DFT results

N12 predicts that the lithium strontium ruthenium oxide LiSr2RuO6 [I4/m] has a computed band gap Eg of 0.0 eV.

HSE gives the aluminum telluride Al2Te3 [I41md] a computed band gap Eg of 2.5 eV. In the lab, Al2Te3 (phase not stated) shows a band gap of 2.5 eV.

HSE06+D3 gives the aluminum selenide Al2Se3 [R-3m] a computed band gap Eg of 0.8 eV. Measurements on Al2Se3 (α) find a band gap of 3.1 eV.

HSE predicts that a random alloy of MgGe0.5Si0.5As2 [I-42d] has a computed band gap Eg of 1.9 eV.

r²SCAN+rVV10 predicts that the lithium copper bromide LiCu5Br6 [P3m1] has a computed band gap Eg of 1.5 eV.

r²SCAN gives Hg2Ge2SeS [Pmm2] (1 + 1 superlattice) (remark: doubtful: it relaxed to a cell whose proportions differ from the given one's by over 8%) a computed band gap Eg of 0.2 eV.

r²SCAN+rVV10 predicts that NH4NbO(C2O4)2·4H2O [P21/m] has a computed band gap Eg of 3.9 eV.

PBEsol+SOC predicts that intermetallic Nb2Tl [I4/mmm] has a computed band gap Eg of 0.0 eV.

HSE gives Mg2Pd5Ag3Au2 [Cm] (at 7.5 GPa) a computed band gap Eg of 0.0 eV.

HSE predicts that intermetallic Pd2Cu13 [P-1] ((001) in-plane biaxial strain of -1.5%) has a computed band gap Eg of 0.0 eV.

HSE gives RbSb2Se4 [P-1] a computed band gap Eg of 1.6 eV.

HSE predicts that the cesium manganese tin telluride Cs2MnSnTe4 [Fddd] has a computed band gap Eg of 1.7 eV.

HSE predicts that the lead lutetium bromide PbLu2Br2 [R-3m] has a computed band gap Eg of 0.3 eV.

r²SCAN gives the sodium neodymium thulium sulfide Na4Nd3TmS8 [R-3m] (remark: 4f levels left out) a computed band gap Eg of 2.5 eV.

GGA-PBEsol predicts that ordered Al0.5Ga1.5O3 [R3] ((0001) in-plane biaxial strain of +3%) has a computed band gap Eg of 2.7 eV. Experiment gives Al0.5Ga1.5O3 (alloy, monoclinic beta, C2/m) a band gap of 5.15 eV (film, XPS energy loss onset).

r²SCAN predicts that the sodium gold oxide Na3AuO2 [Ibam] has a computed band gap Eg of 1.8 eV.

HSE predicts that the indium gallium zinc oxide InGaZnO4 [R3m] (pressurized to 16 GPa) has a computed band gap Eg of 3.3 eV. In experiments on InGaZnO4 (R-3m) at ambient pressure, the band gap is 3.27 eV (powder, optical gap).

HSE predicts that the zinc molybdenum oxide ZnMo2O7 [C2/c] has a computed band gap Eg of 3.7 eV.

TASK predicts that the lanthanum gold oxide LaAuO2 [R-3m] ((0001) in-plane biaxial strain of +1.5%) has a computed band gap Eg of 3.6 eV.

HSE predicts that LiMgCoF6 [P42nm] has a computed band gap Eg of 4.3 eV.

HSE gives Cu2SiTe3 (100) [Imm2] (d_slab = 6.3 Å) a computed band gap Eg of 0.0 eV.

HSE predicts that orthorhombic AgTaO3 [Cmcm] has a computed band gap Eg of 3.3 eV.

SCAN gives rutile GeO2 [P42/mnm] a computed band gap Eg of 2.3 eV. In the lab, it shows a band gap of 4.68 eV (rutile).

HSE gives LiBa2NS [P4/mmm] (remark: doubtful) a computed band gap Eg of 0.5 eV.

r²SCANh predicts that Cd6S5Te [R3] (uniaxial strain ε = +1% along [1-100]) has a computed band gap Eg of 1.9 eV.

HSE predicts that the calcium magnesium arsenide CaMg2As2 [P-3m1] has a computed band gap Eg of 1.9 eV.

revM11 predicts that Te2Se [P63mc] has a computed band gap Eg of 4.3 eV.

HSE gives RhRuTe4 [P21/c] a computed band gap Eg of 0.0 eV.

HSE predicts that W7Sb8S14 [P3] has a computed band gap Eg of 1.1 eV.

optPBE-vdW gives the yttrium carbide Y5C [R-3m] (lattice fixed to that of La5C) a computed band gap Eg of 0.0 eV.

HSE predicts that intermetallic LaRh2Ir [R-3m] has a computed band gap Eg of 0.0 eV.

r²SCAN predicts that Cu5Zn2Ga2 [C2/m] has a computed band gap Eg of 0.0 eV.